Simulation summary

Compound  Space group  Method  Result  experiment
vanadium aluminium carbide (V2AlC)  No. 166  r²SCAN  phonon-induced electrical resistivity parallel to the basal plane at room temperature 43.49 micro-ohm cm; ρc (phonon-limited, 300 K) 51.09 micro-ohm cm; λep 0.690; conduction-electron mean free path at room temperature 2.610 nm  V2AlC (MAX phase): resistivity = 25 μΩ cm (300 K, residual resistivity ratio 7.1); V2AlC (P63/mmc): resistivity = 80 μΩ cm (polycrystal, 295 K, four-probe)
FeO5PbPu  No. 15  r2SCAN+U  average Bader volume of Pb 22.6 Å^3; average Bader volume of Fe 9.9 Å^3; average Bader volume of Pu 14.7 Å^3; average Bader volume of O 15.5 Å^3  -
Mg2Pt4Si3  No. 64  r²SCAN  hyperbolic bandwidth 0.00 eV; mean imaginary part of the interband dielectric function from 800 to 2500 nm 37  -
CrKO8W2  No. 164  r2SCAN+U shifted to the HSE06 gap  zero-frequency electronic refractive index 1.84; high-frequency dielectric constant ε∞ 3.38; refractive index at 589 nm 1.87; Δn (long-wavelength limit) 0.015; birefringence at a wavelength of 589 nm 0.011; reciprocal dispersive power 34  -